First-principles data

Si₃Ge₂Sn in #119 (at p = 2 GPa) was studied in DFT (PBEsol) (remark: without LO-TO splitting), where its highest-frequency Γ mode without LO–TO splitting equals 465 cm-1.
Within PET-OMat-S (machine-learned potential), CsRbK2ZnSb2 in R3m (remark: without LO-TO splitting) is found to have a highest-frequency Γ mode without LO–TO splitting of 270 cm-1.
Within AM05, SrCaAgP in #216 (remark: without LO-TO splitting) is found to have a highest-frequency Γ mode without LO–TO splitting of 162 cm-1.
Within vdW-DF2, c-BP (remark: without LO-TO splitting) is found to have a highest-frequency Γ mode without LO–TO splitting of 772 cm-1. Experimentally, it has a highest zone-centre phonon of 794 cm⁻¹ (zinc blende, 300 K, Raman scattering).
Within DFT (PBEsol), CdIrZn₂ in #119 (remark: without LO-TO splitting) is found to have a highest-frequency Γ mode without LO–TO splitting of 201 cm-1.
Within DFT (PBEsol), Hg₃SeTe₂ in #119 (-1.5% [100] uniaxial strain) (remark: without LO-TO splitting) is found to have a highest-frequency Γ mode without LO–TO splitting of 150 cm-1.
Sr₃Ru₂O₇ in #68 was studied in r2SCAN meta-GGA (remark: without LO-TO splitting), where its highest-frequency Γ mode without LO–TO splitting equals 633 cm-1.
Within r2SCAN+U, SrCoRhO₆ in #1 (remark: without LO-TO splitting) is found to have a highest-frequency Γ mode without LO–TO splitting of 684 cm-1.
Ba₂Rh₂Si₃Ge₃ in #5 (-2.25% [001] uniaxial strain, lateral dimensions fixed) was studied in DFT (PBEsol) (remark: without LO-TO splitting), where its highest-frequency Γ mode without LO–TO splitting equals 362 cm-1.
Within Stillinger-Weber (force field), Cd₃HgSTe₃ in #6 (remark: without LO-TO splitting) is found to have a highest-frequency Γ mode without LO–TO splitting of 339 cm-1.
Within SevenNet-0 (machine-learned potential), FePdAl₂ in #123 (in the FeNiAl₂ lattice) (remark: without LO-TO splitting) is found to have a highest-frequency Γ mode without LO–TO splitting of 459 cm-1.
HfAs₂O₆F₂ in #164 (in the HfP₂O₆F₂ lattice) was studied in r2SCAN+D3(BJ) (remark: doubtful: two programs disagree under rVV10; without LO-TO splitting), where its highest-frequency Γ mode without LO–TO splitting equals 1099 cm-1.
Within DFT (PBEsol), CmCl₃ in #176 (remark: without LO-TO splitting) is found to have a highest-frequency Γ mode without LO–TO splitting of 260 cm-1.
BaSeSO6 in R3 (+1.6% biaxial strain in the (0001) plane, other dimensions held) was studied in PET-OMAD-S+D3(BJ) (machine-learned potential) (remark: without LO-TO splitting), where its highest-frequency Γ mode without LO–TO splitting equals 1221 cm-1.
Within r2SCAN meta-GGA, ordered LaAl₀.₂₅Ga₀.₇₅ in #8 (biaxially strained by +2% in the (001) plane, cell otherwise fixed) (remark: without LO-TO splitting) is found to have a highest-frequency Γ mode without LO–TO splitting of 251 cm-1.
ScVO₄ in #13 was studied in DFT (PBEsol) (remark: without LO-TO splitting), where its highest-frequency Γ mode without LO–TO splitting equals 847 cm-1. Experiment gives ScVO4 (I41/a) a highest zone-centre phonon of 826.1 cm⁻¹ (powder, Raman).
Au₂Se in #129 was studied in r2SCAN+rVV10 (remark: without LO-TO splitting), where its highest-frequency Γ mode without LO–TO splitting equals 225 cm-1.
Within r2SCAN meta-GGA, AgCuS in #62 (remark: without LO-TO splitting) is found to have a highest-frequency Γ mode without LO–TO splitting of 343 cm-1.
Within r2SCAN meta-GGA, Nb₂InC in #160 (remark: without LO-TO splitting) is found to have a highest-frequency Γ mode without LO–TO splitting of 620 cm-1.
Within r2SCAN meta-GGA, ZnSnSb₂ in #122 (biaxially strained by +1.5% in the (110) plane, cell otherwise fixed) (remark: without LO-TO splitting) is found to have a highest-frequency Γ mode without LO–TO splitting of 188 cm-1.
CaAuAl2 in Cmcm was studied in PET-MAD-S 1.6 (machine-learned potential) (remark: without LO-TO splitting), where its highest-frequency Γ mode without LO–TO splitting equals 319 cm-1.
Within DFT (PBEsol), alpha-Li₃BN₂ (at p = 10 GPa) (remark: without LO-TO splitting) is found to have a highest-frequency Γ mode without LO–TO splitting of 1768 cm-1.
Within PET-OMat-S (machine-learned potential), Zn₄SnTe₅ in #44 (remark: without LO-TO splitting) is found to have a highest-frequency Γ mode without LO–TO splitting of 176 cm-1.
Within DFT (PBEsol), CdInAlTe4 in I-4 (on the lattice of ZnInAlTe4) (remark: without LO-TO splitting) is found to have a highest-frequency Γ mode without LO–TO splitting of 320 cm-1.
Within MACE-MPA-0 (machine-learned potential), Ag2Cu7 in I4/mmm (remark: without LO-TO splitting) is found to have a highest-frequency Γ mode without LO–TO splitting of 227 cm-1.
LaCl₂Br in #166 was studied in r2SCAN+D3(BJ) (remark: without LO-TO splitting), where its highest-frequency Γ mode without LO–TO splitting equals 266 cm-1.
alpha-Bi₂SeO₅ was studied in rVV10 (remark: without LO-TO splitting), where its highest-frequency Γ mode without LO–TO splitting equals 744 cm-1.
Ir₂PtNiAl₂ in #99 was studied in HSE06 hybrid DFT (remark: without LO-TO splitting), where its highest-frequency Γ mode without LO–TO splitting equals 408 cm-1.
Within DFT (PBEsol), CdHgZn₂S₄ in #6 (remark: without LO-TO splitting) is found to have a highest-frequency Γ mode without LO–TO splitting of 322 cm-1.
Within r2SCAN+rVV10, Ba2SrAs2 in P21/c (remark: without LO-TO splitting) is found to have a highest-frequency Γ mode without LO–TO splitting of 190 cm-1.
HgPbS₂ in #115 was studied in DFT-LDA (remark: without LO-TO splitting), where its highest-frequency Γ mode without LO–TO splitting equals 258 cm-1.
Within r2SCAN meta-GGA, Rb3V5O14 in P31m (remark: without LO-TO splitting) is found to have a highest-frequency Γ mode without LO–TO splitting of 1016 cm-1.